First-principles data

According to r2SCAN+rVV10, RbPuGeS3 [P21/m] has a calculated least direct gap of 0.63 eV.
According to HSE06, K2MnSe2 [Ibam] has a calculated least direct gap of 3.41 eV.
According to HSE06, FeBO3 [P63/mmc] has a calculated least direct gap of 2.96 eV.
At the HSE06 level, Fr3Rb5H8 [R-3m] shows a calculated least direct gap of 2.98 eV, a calculated band gap with spin-orbit coupling of 2.96 eV and a calculated least direct gap with spin-orbit coupling of 2.96 eV.
At the GW (G₀W₀@r2SCAN) level, In2Te2S [Imm2] shows a calculated least direct gap of 2.05 eV, a quasiparticle weight at valence top of 0.77, a quasiparticle weight at conduction bottom of 0.79, a calculated band gap with spin-orbit coupling of 1.88 eV and a calculated least direct gap with spin-orbit coupling of 1.88 eV.
According to HSE06, MgNiFe4O8 [R3m] has a calculated least direct gap of 3.42 eV. Experiment gives MgNiFe4O8 (alloy, Fd-3m) a band gap of 1.85 eV (nanostructure, diffuse reflectance).
At the HSE06 level, Ba2SrY2Cu2PtO10 [C2/m] shows a calculated least direct gap of 3.68 eV.
According to HSE06, Cs2HgSiF6 [Fm-3m] has a calculated least direct gap of 5.70 eV, a calculated band gap with spin-orbit coupling of 5.46 eV and a calculated least direct gap with spin-orbit coupling of 5.57 eV.
At the HSE06 level, LiAgHgBr4 [Imma] shows a calculated least direct gap of 1.93 eV, a calculated band gap with spin-orbit coupling of 1.89 eV and a calculated least direct gap with spin-orbit coupling of 1.89 eV.
At the HSE06 level, Ga2NpF6 [P-3m1] shows a calculated least direct gap of 1.84 eV.
According to HSE06, Cs3Pb2Br4Cl3 [Imm2] has a calculated least direct gap of 2.74 eV, a calculated band gap with spin-orbit coupling of 1.82 eV and a calculated least direct gap with spin-orbit coupling of 1.82 eV.
According to HSE06, Ra3Mn2RuO9 [R3m] has a calculated least direct gap of 1.85 eV.
According to HSE06, Na2Ag2HgCl6 [C2/m] has a calculated least direct gap of 3.09 eV, a calculated band gap with spin-orbit coupling of 2.91 eV and a calculated least direct gap with spin-orbit coupling of 3.06 eV.
At the HSE06+D3 level, BHSe [P63mc] shows a calculated least direct gap of 5.11 eV, a calculated band gap with spin-orbit coupling of 4.00 eV, a density of 3.65 g/cm³ and an energy above competing phases of -15 meV/atom.
At the HSE06 level, TlAgPuBr6 [P-31c] shows a calculated least direct gap of 1.06 eV.
At the r²SCAN level, CaS2 [I4/mcm] shows a calculated least direct gap of 2.43 eV.
At the HSE06 level, LiCmMo2O8 [I-4] shows a calculated least direct gap of 4.55 eV and a calculated band gap with spin-orbit coupling of 4.04 eV.
According to HSE06, Hg2SO4 [P2/c] has a calculated least direct gap of 4.02 eV and a calculated band gap with spin-orbit coupling of 3.15 eV.
According to r²SCAN, SrAg(SeO3)2 [C2/c] has a calculated least direct gap of 0.96 eV.
At the r2SCAN+rVV10 level, Rb2KGaAs2 [Ibam] shows a calculated least direct gap of 0.91 eV.
According to HSE06, W2MoTe6 [P3m1] has a calculated least direct gap of 1.26 eV, a calculated band gap with spin-orbit coupling of 0.92 eV and a calculated least direct gap with spin-orbit coupling of 0.92 eV.
At the HSE06 level, Fr3CoF6 [P-1] shows a calculated least direct gap of 4.23 eV and a calculated band gap with spin-orbit coupling of 4.16 eV.
According to HSE06, CsCuO2 [Cmcm] has a calculated least direct gap of 3.34 eV, a calculated band gap with spin-orbit coupling of 3.07 eV, a density of 4.29 g/cm³ and an energy above competing phases of -32 meV/atom.
At the r²SCAN level, Ba2Ti7O16 [R-3] shows a calculated least direct gap of 2.94 eV.
According to GW (G₀W₀@HSE06), Bi2PdO4 [P4/ncc] has a calculated least direct gap of 2.45 eV, a quasiparticle weight at valence top of 0.78, a quasiparticle weight at conduction bottom of 0.81, a calculated band gap with spin-orbit coupling of 1.79 eV and a calculated least direct gap with spin-orbit coupling of 2.43 eV.
According to HSE06, Bi3InS6 [P21/m] has a calculated least direct gap of 1.45 eV, a calculated band gap with spin-orbit coupling of 0.93 eV and a calculated least direct gap with spin-orbit coupling of 1.01 eV.
At the r²SCAN level, Ra3Rh(CN)3 [P63/m] shows a calculated least direct gap of 1.06 eV and a calculated band gap with spin-orbit coupling of 0.55 eV.
According to HSE06, C20H32Cl2MnN4O12 [P-1] has a calculated least direct gap of 2.51 eV.
According to r2SCANh, orthorhombic Sb2Se3 [Pnma] has a calculated least direct gap of 1.67 eV. When Sb2Se3 (Pnma) is measured, the smallest direct gap is 1.17 eV (orthorhombic, 298 K).
At the HSE06 level, ZnAlAsS [R3m] shows a calculated least direct gap of 2.22 eV, a density of 3.85 g/cm³ and an energy above competing phases of 2 meV/atom.
According to r2SCANh, CsBiGeS4 [P21/c] has a calculated least direct gap of 3.00 eV.
At the r2SCANh level, TiPoO4 [Pnc2] shows a calculated least direct gap of 4.04 eV and a density of 7.13 g/cm³.